Simulation summary

According to r2SCAN+rVV10, RbTlSiTe₂S [C2/m] has a formation energy of -0.71 eV/atom. At the r2SCAN meta-GGA level, Sc₃RhCo₂ [P4/mmm] shows a net magnetic moment of 0.09 μB/atom. According to r2SCAN+rVV10, Fm-3m NaI(100) on I-4 BAsO4(100) has a work of separation of 0.210 J/m², a shortest distance across of 2.47 Å and an interface dipole of 0.447 eV. At the r2SCAN meta-GGA level, NiFeN [P4/mmm] shows an electrons per atom (filled shells, Ni 3d) of 8.8, a band centre from the Fermi level (filled shells, Ni 3d) of -1.91 eV, an electrons per atom (filled shells, Fe 3d) of 6.4, a band centre from the Fermi level (filled shells, Fe 3d) of -3.54 eV, an electrons per atom (filled shells, N 2p) of 4.4 and a band centre from the Fermi level (filled shells, N 2p) of -6.35 eV. At the optPBE-vdW level, Ba₂SrNBi [P4/mmm] shows an elastic constant C44 of 32.85 GPa, a Poisson's ratio (Hill average) of 0.205, a longitudinal speed of sound in a polycrystal of 3.610 km/s, a transverse speed of sound in a polycrystal of 2.199 km/s and an elastic Debye temperature of 226.2 K. At the r2SCAN meta-GGA level, U₂Cr₂C₃ [C2/m] shows a formation energy of -0.25 eV/atom. According to r2SCAN+U, SrLa₂Mn₃O₉ [P-3c1] has a formation energy of -2.88 eV/atom. According to HSE06 hybrid DFT, a random alloy of CuGa0.875B0.125Se2 [I-42d] has a calculated band gap with spin-orbit coupling of 1.45 eV. According to r2SCAN+rVV10, cubic hafnium nitride (100) on a tetragonal InGaP₂(112) [zincblende (110)] substrate has a shortest distance across of 2.56 Å and an interface dipole of -2.90 eV. At the DFT (PBEsol) level, B₂PSb [R3m] shows a bulk modulus of 129 GPa. At the r2SCAN meta-GGA level, Ti₂Ta₂VB₆ [Cmmm] shows a states at the Fermi level of 0.19 per eV per atom. At the r2SCAN meta-GGA level, Ca3PdCu [P21/m] shows an elastic constant (C46) of -0.1 GPa. At the HSE06 hybrid DFT level, Li₃PaV₂S₆ [C2/m] shows a calculated band gap of 2.44 eV. At the r2SCAN+U level, the neutral V_Cr defect in Cr₂SiO₄ [Fddd] (Cr-rich) shows a formation energy of 2.27 eV. At the r2SCAN meta-GGA level, CaGa₄O₇ [Pmn2₁] (remark: signs depend on the cell's orientation) shows an electrons' part of the Pockels coefficient (r23) of -0.08 pm/V, an electrons' part of the Pockels coefficient (r13) of 0.56 pm/V, an electrons' part of the Pockels coefficient (r33) of -0.29 pm/V, an electrons' part of the Pockels coefficient (r51) of 0.56 pm/V and an electrons' part of the Pockels coefficient (r42) of -0.08 pm/V. According to BLYP, Mg7Si4O14(OH)2 [C2] (remark: in the model cell's axes, which needn't be the real crystal's) has an elastic constant C11 of 223 GPa, an elastic constant C12 of 53.3 GPa, an elastic constant C13 of 72.0 GPa, an elastic constant C33 of 254 GPa, an elastic constant C44 of 76.4 GPa and an elastic constant C66 of 73.9 GPa. At the PET-OMat-S (machine-learned potential) level, ordered Mg₀.₂₅Cd₀.₇₅Se₀.₅Te₀.₅ [Cm] shows a bulk modulus of 39 GPa. At the rev-vdW-DF2 level, BaAgSeF [P4/nmm] shows a volume of 22.1 Å³/atom. In the lab, unstrained Nb (Im-3m) shows a volume of 17.98 Å³/atom (diffraction). According to vdW-DF-cx, Nb [Im-3m] (+2% biaxial strain in the (001) plane) has a volume of 17.9 Å³/atom. According to HSE06 hybrid DFT, Rb₃NaBe₂F₈ [P-3m1] has an electronic permittivity of 1.93, a refractive index of 1.39, a birefringence of 0.002, a reflectance below the gap of 0.026 and an electronic polarisability of 11.9 Å³ per formula unit. At the r2SCAN meta-GGA level, EuIr₂Ga₈ [Pbam] shows a states at the Fermi level per eV per atom of its element (Eu 5d) of 0.13, a states at the Fermi level per eV per atom of its element (Eu 4f) of 0.40, a states at the Fermi level per eV per atom of its element (Ir 5d) of 0.17, a states at the Fermi level per eV per atom of its element (Ga 4s) of 0.026 and a states at the Fermi level per eV per atom of its element (Ga 4p) of 0.13. According to r2SCAN meta-GGA, Ag₂HgHfSTe₃ [Cm] has a lowest optical phonon at the zone centre (negative if imaginary) of 18.97 cm⁻¹. At the GFN1-xTB (tight binding) level, TiSnPt2S8 [C2/m] (-0.8% uniaxial strain along [001]) (remark: doubtful) shows a mean electron effective mass of 0.88 m_e. Measurements on Si3N4 (P31c) find a density of 3.2 g/cm³ (α, ceramic, hot pressed) and a cohesive energy of 3993.2 kJ/mol, or 5.9124 eV per atom (α). According to r2SCAN+rVV10, alpha-Si₃N₄ has a density of 3.20 g/cm³, an energy above competing phases of -515 meV/atom and a cohesive energy of 6.14 eV/atom. According to r2SCAN meta-GGA, TlSr₂Cu₂AmO₇ [Pmm2] has a net magnetic moment of 0.00 μB/atom. According to r2SCAN shifted to the HSE06 gap with spin–orbit coupling, Cs2ZnPb [Cmcm] has a calculated onset above band gap of 0.26 eV, an onset of direct absorption at 10 per μm of 1.23 eV, a direct absorption at 589 nm of 55 per μm and an efficiency of an ideal solar cell 0.5 μm thick by direct absorption of 19.7 %. According to r2SCAN shifted to the HSE06 gap, CaMgSc₄O₈ [R3m] has a refractive index at 589 nm (across c) of 1.93 and a refractive index at 589 nm (along c) of 1.89. According to r2SCAN+rVV10, AgInSi₂As₄ [I-4] has a net magnetic moment of 0.00 μB/atom. According to r2SCAN+rVV10, BeSc₆Br₁₀ [P-1] has an electron density of states mass of 2.6 m_e, an effective density of conduction states at 300 K of 1e+20 per cm³, a distance to the next conduction band of its spin of 0.02 eV, a hole mass of 3.4 m_e, a hole density of states mass of 5.0 m_e and an effective density of valence states at 300 K of 2.8e+20 per cm³. According to DFT (PBEsol), Zr₂NbIr [Ama2] (on the lattice of Ta2NbIr) has a calculated band gap of 0.00 eV. In experiments on BaO (Fm-3m), the C44 is 33.7 GPa (experimental value quoted from Madelung's handbook). At the HSEsol level, B1 BaO shows an elastic constant C33 of 142 GPa, an elastic constant C44 of 36.4 GPa and an elastic constant C66 of 36.4 GPa. According to r2SCAN meta-GGA, Ta₃Sb [P4/mmm] has a plasma frequency of 4.26 eV, a rms Fermi velocity of 5.03 ×10⁵ m/s, a resistivity times mean free path of 15.0 ×10⁻¹⁶ Ω m², a lowest plasma frequency of 4.19 eV, a highest plasma frequency of 4.38 eV and a resistivity times mean free path along best axis of 14.0 ×10⁻¹⁶ Ω m².